DFT results

With r²SCAN, we obtain for Ti2Pt2AlSb in I-42d a shear modulus G of 65.9 GPa, a Young's modulus E of 172 GPa, a Poisson's coefficient ν of 0.31, a density ρ of 9.33 g cm⁻³, a modulus of hydrostatic compression of 151 GPa and a universal elastic anisotropy index of 0.20.

Calculations on P substituting for C in α-Mg2C3 (Wyckoff site 4g, x = 0.21, y = 0.88, z = 0, growth conditions minimizing the defect's E_form) with r2SCAN with HSE06 band edges (remark: further charges may be stable) yield an E_f(q = +1, E_F = E_VBM) of 1.40 eV and an E_f(q = -1, E_F = E_VBM) of 5.29 eV.

With r2SCAN+rVV10, we obtain for glassy 47.1Ta2O5·52.9HfO2 (remark: a learned potential made the glass) a density ρ of 7.81 g cm⁻³.

With r2SCAN+rVV10 with HSE06 band edges, we obtain for a bilayer with MoSeS on top of BiOBr a band offset CBM(top layer) − CBM(bottom layer) of 0.484 eV.

With r2SCAN+rVV10, we obtain for BaZrS3 in C2/m a single-crystal elastic constant C11 of 75.1 GPa, a single-crystal elastic constant C12 of 25.4 GPa, a single-crystal elastic constant C13 of 19.0 GPa, a single-crystal elastic constant C22 of 83.7 GPa, a single-crystal elastic constant C23 of 19.6 GPa and a single-crystal elastic constant C33 of 144 GPa.

Calculations on C16H16CdN6O8 in P-1 with r2SCAN+rVV10 yield an incompressibility of 27 GPa.

Calculations on Ga1 Na1 Po2 in I4/mcm with r2SCAN+rVV10 yield an interband transition threshold of 1.34 eV, an opaque-surface solar absorptance α_sol of 61 %, a light transmittance τ_v of a 10 nm layer of 28 %, a width of the hyperbolic frequency range of 0.00 eV and a mean interband ε″ (800–2500 nm) of 0.80.

With r2SCAN+SOC, we obtain for holes in SrSi2B2O8 in Pnma (remark: The holes are so heavy that they may hop rather than move in bands, which the calculation assumes) a Seebeck coefficient at 300 K and a carrier concentration of 1e+18 cm⁻³ of 809 uV/K, a Seebeck coefficient at 300 K and a carrier concentration of 1e+19 cm⁻³ of 611 uV/K, a Seebeck coefficient at 300 K and a carrier concentration of 1e+20 cm⁻³ of 412 uV/K and a Seebeck coefficient at 300 K and a carrier concentration of 1e+21 cm⁻³ of 213 uV/K.

With r²SCAN, we obtain for Ba3 In4 Pd4 in I-43m an unscreened plasma frequency of 2.72 eV, a r.m.s. Fermi speed of 4.02 ×10⁵ m/s and a ρ_0λ product of 28.8 ×10⁻¹⁶ Ω m².

Calculations on Co1 Hf15 in Cmmm with GGA-PBEsol yield a DOS near E_F (about ±0.4 eV) of 1.403 states/eV per atom.

Calculations on Ga2 Mg1 S4 in I-4 with r2SCAN+rVV10 yield a mean atomic volume of 21.8 Å³/atom. As measured, Ga2 Mg1 S4 (C2/c) has a volume of 20.81 Å³/atom (diffraction).

Calculations on glassy Ge14Sb24Te62 with r2SCAN+rVV10 (remark: a learned potential made the glass; this method failed its lab check; its conductivities tend to be low) yield a thermal conductivity at 600 K from Allen-Feldman theory of 0.153 W m⁻¹ K⁻¹.

With SOGGA, we obtain for K2NiF4-type Ba2ZrO4 (12 GPa) a lowest zone-centre optic mode frequency (negative when imaginary) of 102.2 1/cm, a mean clamped-ion dielectric constant of 4.702, a directionally averaged long-wavelength refractive index of 2.168 and a signed birefringence (n_ε − n_ω) of 0.054.

With a dielectric-dependent hybrid+SOC, we obtain for the Sr0.5Pb0.5Sn0.25Ti0.75O3–Y0.5La0.5ScO3 heterointerface, strained to Y0.5La0.5ScO3 (001) (remark: this method failed a lab check: barrier for electrons) a band offset CBM(second layer) − CBM(first layer) of 2.735 eV.

Calculations on Ba3 O9 Sc2 Zr1 in P-3m1 with r²SCAN yield a mean atomic volume of 14.7 Å³/atom.

Calculations on holes in Ba1 Ga4 O7 in C2/c with r2SCAN+SOC yield a Seebeck coefficient at 900 K and a carrier concentration of 1e+18 cm⁻³ of 732 uV/K, a Seebeck coefficient at 900 K and a carrier concentration of 1e+19 cm⁻³ of 534 uV/K, a Seebeck coefficient at 900 K and a carrier concentration of 1e+20 cm⁻³ of 334 uV/K and a Seebeck coefficient at 900 K and a carrier concentration of 1e+21 cm⁻³ of 124 uV/K.